DFT results

* Hg3Cd3P2Cl6 (#164): r²SCAN+rVV10 mean Bader basin volume (Hg) 26.1 Å³, mean Bader basin volume (Cd) 19.0 Å³, mean Bader basin volume (P) 23.1 Å³, mean Bader basin volume (Cl) 28.6 Å³
* Pt3Sn(111) on HfSiO4(100) (zircon structure): r²SCAN+rVV10 with HSE06 band edges electron barrier 3.22 eV
* phosphorene/MoTe2 vdW heterojunction: r²SCAN+rVV10 binding energy 18.9 meV/Å², spacing 3.66 Å, interface dipole 0.121 eV
* Y6CoBi2 (Imm2): r²SCAN+rVV10 log moment slope with log volume 1.04, hydrostatic bulk modulus 58.7 GPa
* strontium magnesium oxide (SrMg2O3) (#71), p-type carriers: HSE06 with spin–orbit coupling highest power factor over relaxation time (with a coefficient of at least 100 microvolt per K, 300 K) 4.8 ×10¹⁰ W/(m K² s)
* thallium aluminum oxide (TlAlO2) (#155): r²SCAN shifted to the HSE06 gap onset of direct absorption at 1 per μm 3.76 eV, computed onset above band gap 0.36 eV, onset of direct absorption at 10 per μm 4.09 eV, direct absorption at 589 nm 0.00 per μm, efficiency of an ideal solar cell 0.5 μm thick by direct absorption 0.3 %
* BaYGa2 intermetallic (#123): DFT-r2SCAN electrons per atom (filled shells, Ga 4p) 2.4, band centre from the Fermi level (filled shells, Ga 4p) -1.64 eV
* indium vanadium oxide (InV2O6) (#12): DFT-HSE06 largest atomic moment 0.72 μB, magnetisation 0.00 T
* α-cristobalite germania (#92), (110) in-plane biaxial strain of +2%: DFT-r2SCAN computed smallest direct gap 4.196 eV [expt.: unstrained GeO2 (rutile, P42/mnm): band gap = 4.68 eV (10 K, optical absorption)]
* La4N2Te3 (#62), 300 K: r²SCAN+rVV10 lattice thermal conductivity (a) 1.2 W/(m K), lattice thermal conductivity (b) 1.8 W/(m K), lattice thermal conductivity (c) 1.3 W/(m K)
* VW3Cr2 (P4/mmm): DFT-r2SCAN quadrupole coupling size (Cr) 2.31 MHz, highest NQR line (Cr) 1.16 MHz
* MgAg6Zn8 intermetallic (#148): DFT-r2SCAN absorption of a small sphere in water (400 to 700 nm) 12 μm²/μm³, absorption of a small sphere in water (700 to 1350 nm) 2.0 μm²/μm³
* CoCr2O4(110) [Fd-3m] deposited on Sr2Ta2O7(010) [Cmcm]: r²SCAN+rVV10 work of separation 1.26 J/m², shortest distance across 2.02 Å, interface dipole 1.34 eV
* In3Ga4P5As2 (#8), neutral Ga_P defect (site 2 of 5), 42-atom supercell, referenced to the pure elements: vdW-DF3-opt2 (remark: doubtful: it includes the strain energy of another functional's geometry) formation energy 1.86 eV
* ZrCu4Al8 intermetallic (#71), neutral Va_Cu defect, 26-atom supercell, referenced to the pure elements: DFT-r2SCAN formation energy 0.84 eV
* MgIn5 intermetallic (#123): DFT-r2SCAN colour CIELAB (L*) 96, colour CIELAB (a*) 0.00, colour CIELAB (b*) 0.00, colour CIELAB (C*) 0.00
* ZrSn3TeS7 (Pm): rev-vdW-DF2 formation energy -0.71 eV per atom
* ScNi2Al (P63/mmc): DFT-r2SCAN states at the Fermi level 0.77 per eV per atom
* Y2CoMnO6 (P21/c), (010) surface, 5.6 Å film: DFT-HSE06 net magnetic moment 0.60 μB per atom
* TiRhZn6 (P-6m2): DFT-r2SCAN mean Bader basin volume (Ti) 11.1 Å³, mean Bader basin volume (Rh) 17.7 Å³, mean Bader basin volume (Zn) 13.8 Å³
* RbCaH2F (P4/mmm), +1.6% uniaxial strain along [100], other dimensions held: DFT-PBEsol (remark: without LO-TO splitting) highest zone-center phonon frequency 1133 cm⁻¹
* K2Li2TeSe (#99): r²SCAN+rVV10 nearest neighbours (Li–Se) 2.69 Å, nearest neighbours (Li–Te) 2.80 Å, nearest neighbours (K–Li) 3.31 Å, nearest neighbours (K–Se) 3.38 Å
* Fe(SeO3)F (#14), 600 K: r²SCAN+U lattice thermal conductivity 2.4 W/(m K), isotopically pure lattice thermal conductivity 2.5 W/(m K), lattice thermal conductivity in 100 nm grains 2.0 W/(m K), lattice thermal diffusivity 0.82 mm²/s, isochoric heat capacity 2.97 MJ/(m³ K), heat capacity weighted anharmonic linewidth percent of frequency 4.8
* Hf2PbC (P63/mmc): DFT-r2SCAN mean interband ε2 from 800 to 2500 nm 24
* CaLaNiFeO6 (Pc): r²SCAN+U elastic constant (C44) 83.4 GPa, elastic constant (C55) 86.6 GPa, elastic constant (C66) 74.5 GPa, elastic constant (C15) -1.1 GPa, elastic constant (C25) 2.3 GPa, elastic constant (C35) -4.2 GPa
* calcium yttrium silver selenide (CaYAgSe3) (#11): DFT-r2SCAN field gradient Vzz (Ag) 4.21 ×10²¹ V/m², field gradient's asymmetry (Ag) 0.04, field gradient Vzz (Ca) -1.14 ×10²¹ V/m², field gradient's asymmetry (Ca) 0.50, quadrupole coupling size (Ca) 1.13 MHz, highest NQR line (Ca) 0.235 MHz
* Ba3In8Ga3 intermetallic (#12): DFT-r2SCAN mean Bader charge (Ba) 1.18 e, mean Bader charge (In) -0.28 e, mean Bader charge (Ga) -0.45 e
* Mg4Cd10SiTe16 (#121): r²SCAN+rVV10 bulk modulus 34 GPa
* cesium palladium rhodium fluoride (CsPdRhF6) (#74): DFT-r2SCAN field gradient Vzz (Cs) -0.27 ×10²¹ V/m², field gradient's asymmetry (Cs) 0.55, quadrupole coupling size (Cs) 0.022 MHz, highest NQR line (Cs) 0.005 MHz, field gradient Vzz (Rh) 6.43 ×10²¹ V/m², field gradient's asymmetry (Rh) 0.03
* BaMg3GeN4 (#8), 600 K: DFT-r2SCAN cubic forces at classical thermal displacements percent of harmonic 22, four phonon percent of heat carrying phonons scattering 10, tunnelling percent of conductivity 12
* Ti6AgAl intermetallic (#187): DFT-r2SCAN (remark: doubtful) resistivity at 300 K 179.9 μΩ cm
* CdSiN2 (#33): DFT-r2SCAN formation energy -0.73 eV per atom